Computed values

With PBEsol+DMFT, we obtain for MnAg3 (space group I4/mmm, No. 139) (on the lattice of MnPd3) a maximum dynamically screened moment of a d shell in the paramagnetic state of 3.725 Bohr magnetons and a maximum short-time (τ = 0) d-shell moment of 3.808 Bohr magnetons.
Calculations on negative charge carriers (e⁻) in bismuth oxytelluride (space group I4/mmm, No. 139) with r2SCAN with spin–orbit coupling (remark: The undoped crystal's own electrons and holes change the coefficient by 10 μV/K or more up to 10¹⁹ per cm³ at 300 K, up to 10²⁰ at 600 K and up to 10²⁰ at 900 K, and the second set's often at heavier doping and lower temperature too. Those values, of which some even have their sign reversed, hang on the overlap, and on giving electrons and holes the same relaxation time. r2SCAN can close a real gap. HSE06 gives these bands a gap of 0.05 eV) yield a S at carrier concentration 1e+18 cm⁻³ and T = 300 K of 17 μV/K, a S at carrier concentration 1e+19 cm⁻³ and T = 300 K of 6 μV/K, a S at carrier concentration 1e+20 cm⁻³ and T = 300 K of -58 μV/K and a S at carrier concentration 1e+21 cm⁻³ and T = 300 K of -22 μV/K.
With DFT-r2SCAN, we obtain for CrMnAlC (space group P-3m1, No. 164) a density of states at the Fermi level of 0.41 per eV per atom.
With HISS, we obtain for the (0 0 1) surface plane of YScN2 (space group I4_1/amd, No. 141) (13.9 Å film) a surface ionisation energy of 4.0 eV.
With DFT-HSE06, we obtain for a cadmium vacancy in Rb2Cd(SeO3)2 (space group R-3m, No. 166) a (2+/3+) charge transition level below the CBM of 5.29 eV, a (1+/2+) charge transition level below the CBM of 5.04 eV and a (0/1+) charge transition level below the CBM of 4.77 eV.
With r2SCAN+rVV10+SOC, we obtain for BaPtGa (space group P2_13, No. 198) (remark: doubtful: it includes the strain energy of another functional's geometry) a formation energy from the elements of -0.9 eV atom⁻¹.
Calculations on V6W5Ge (space group Immm, No. 71) with DFT-r2SCAN yield a plasma energy ħω_p of 3.82 eV, a square root of the mean-square Fermi velocity of 3.54 ×10⁵ m/s, a product of electrical resistivity ρ and carrier mean free path λ of 13.1 ×10⁻¹⁶ Ω m², a min. plasma freq. of 3.49 eV, a maximum plasma frequency of 4.14 eV and a resistivity scaling figure of merit ρλ for the best axis of 10.8 ×10⁻¹⁶ Ω m².
Calculations on SrVO3 (space group P4/mbm, No. 127) with r2SCAN+U yield a magnetization M of 0.0 μ_B/atom.
With DFT-r2SCAN, we obtain for weberite strontium pyroantimonate a Fröhlich α (electrons) of 1.82, a conduction-band polaron binding energy of 108 meV, an effective mass of the electron polaron of 0.47 mₑ, a hole Fröhlich parameter α_h of 4.31, a binding energy E_pol of a hole polaron of 269 meV and a hole polaron effective mass of 6.6 mₑ.
With DFT-r2SCAN, we obtain for Y2InN (space group Cmcm) an elastic constant C44 of 70.2 GPa, an elastic constant C55 of 72.9 GPa and an elastic constant C66 of 49.3 GPa.
Calculations on BTGS (space group P321, No. 150) with DFT-r2SCAN yield an atomic volume of 14 Å3/atom. In the lab, it shows a volume of 14.17 Å³/atom (298 K, diffraction).
With DFT (LDA), we obtain for Ba2TiPbO6 (space group P4/mmm) a computed direct gap E_g,dir of 0.610 eV.